Calculated properties

- AmBiO₃ (space group No. 12): r2SCAN meta-GGA hole mass (along b) 1.4 m_e
- Al₇ZnBa₂ (space group No. 115): r2SCAN meta-GGA absorption of a small sphere in water (400 to 700 nm) 10 μm²/μm³, absorption of a small sphere in water (700 to 1350 nm) 5.1 μm²/μm³
- BiHfCa₂O₆ (space group No. 146), +2% uniaxial strain along [1-100]: WC density of states within about 0.2 eV of the Fermi level 0.374 states/eV per atom
- SiH4 (space group I-43m): rVV10 (remark: doubtful: two programs disagree under rVV10) volume 12.7 Å³ per atom
- Ba₃In₂P₄O₁₆ (space group No. 14), (100)-oriented surface, terminated by O (out of PO) over O, P (out of PO) and O, from the bulk band edges: HSE06 hybrid DFT surface ionization energy 9.84 eV
- Ga₅Ru₆V (space group No. 71): r2SCAN meta-GGA energy of formation -0.41 eV per atom
- 10H-SiC (space group No. 156), C vacancy (VC), site 1a at 0 0 0.48: HSE06 hybrid DFT transition level below conduction band (-1/-2) 0.05 eV
- AlCuSi₂As₄ (space group No. 7), (010)-oriented surface: r2SCAN meta-GGA surface energy 0.67 J/m²
- Cr₄W₃ (space group No. 139): r2SCAN meta-GGA resistivity times mean free path along worst axis 38.0 ×10⁻¹⁶ Ω m²
- B2 AgSc (space group No. 221): r2SCAN meta-GGA mean Bader charge (Sc) 1.55 e, mean Bader charge (Ag) -1.55 e
- ZnSiO₃ (space group No. 160): MACE-MPA-0+D3(BJ) (machine-learned potential) shear modulus (Hill average) 63.40 GPa, Young's modulus (Hill average) 171.4 GPa, elastic constant C11 247.2 GPa, elastic constant C12 182.6 GPa, elastic constant C13 117.4 GPa, elastic constant C33 415.6 GPa
- AlPdIrMn (space group No. 119): r2SCAN meta-GGA electrons per atom (filled shells, Al 3p) 2.3, band centre from the Fermi level (filled shells, Al 3p) -4.29 eV
- atacamite (Cu₂O₃H₃Cl), at 300 K: r2SCAN meta-GGA cubic forces at classical thermal displacements percent of harmonic 20, four phonon percent of heat carrying phonons scattering 13
- Rh2ZnTe (space group P4/nmm): r2SCAN meta-GGA shear modulus 24 GPa, Young's modulus 61 GPa
- SrCl₂·6H₂O (space group No. 150): r2SCAN+rVV10 shifted to the HSE06 gap refractive index at 589 nm (across c) 1.58, refractive index at 589 nm (along c) 1.53 [measured: refractive index 1.5356 (trigonal, at 589 nm, in the basal plane), refractive index 1.487 (powder, at 589 nm, along c, grain immersion in white light)]
- Li₃K₃P₂ (space group No. 166): LC-ωPBE+SOC calculated band gap 6.21 eV
- PbNaRbO₃ (space group No. 15): r2SCAN meta-GGA electron density of states mass 0.43 m_e, effective density of conduction states at 300 K 7.1e+18 per cm³, distance to the next conduction band 2.06 eV, hole mass 4.9 m_e, hole density of states mass 8.6 m_e, effective density of valence states at 300 K 6.3e+20 per cm³
- W₃Se₄S₂ (space group No. 187): r2SCAN+rVV10 shifted to the HSE06 gap calculated onset above band gap 0.83 eV, onset of direct absorption at 10 per μm 2.21 eV, direct absorption at 589 nm 4.1 per μm, efficiency of an ideal solar cell 0.5 μm thick by direct absorption 12.7 %
- Zn₄PdZr (space group No. 191): r2SCAN meta-GGA absorption of a small sphere in water (400 to 700 nm) 18 μm²/μm³, absorption of a small sphere in water (700 to 1350 nm) 6.8 μm²/μm³
- SnGaCuNiLa (space group No. 129): r2SCAN meta-GGA calculated band gap 0.00 eV
- GeC2Si5 (space group I-4): DFT-LDA (remark: doubtful: it includes the strain energy of another functional's geometry) energy of mixing from Ge3Si5 and C3Si5 in the I-42m structure 36.86 meV/atom
- PuIn3 (space group P4/mmm): MS0 (remark: not the ground state) net moment 0.00 μB per atom
- SNF (space group No. 114), at 2 GPa: r2SCAN+D3(BJ) lowest optical phonon at the zone centre (negative if imaginary) 66.67 cm⁻¹
- Pt₃Rh (space group No. 139), Ir replacing Rh (IrRh), 1 in 8: MACE-MPA-0 (machine-learned potential) substitution energy 0.33 eV
- Ni₁₀ZrHf (space group No. 47): r2SCAN meta-GGA site moments (Hf) -0.07 μB, site moments (Zr) -0.08 μB
- YTlCs₂Br₆ (space group No. 14): r2SCAN shifted to the HSE06 gap + SOC onset of direct absorption at 1 per μm 4.33 eV, calculated onset above band gap 0.08 eV, onset of direct absorption at 10 per μm 4.50 eV, direct absorption at 589 nm 0.00 per μm, efficiency of an ideal solar cell 0.5 μm thick by direct absorption 0.0 %
- AuSrAs (space group No. 194), Se replacing As (SeAs), 1 in 8: r2SCAN meta-GGA substitution energy 0.09 eV
- bilayer with WSeS on top of ZrSe₂: r2SCAN+rVV10 with HSE06 band edges (remark: this method failed a lab check: barrier for holes) hole barrier from the lower sheet into the upper -0.0654 eV
- Ag2CdTiSe2Te2 (space group Fmm2): r2SCAN meta-GGA lowest optical phonon at the zone centre (negative if imaginary) 29.31 cm⁻¹
- Zr₃Y₄O₁₂ (space group No. 2), interstitial H (Hᵢ), in the growth that favours it most: r2SCAN with HSE06 band edges (remark: further charges may be stable) formation energy with Fermi level at valence band top (charge +1) -1.92 eV, formation energy with Fermi level at valence band top (charge -1) 5.12 eV
- rock-salt SnAs: r2SCAN meta-GGA volume 23.8 Å³ per atom
- WPt6In (space group P4/mmm): r2SCAN meta-GGA field gradient's asymmetry (W) 0.00, field gradient Vzz (In) 2.54 ×10²¹ V/m², field gradient's asymmetry (In) 0.00, quadrupole coupling size (In) 47.4 MHz, highest NQR line (In) 7.90 MHz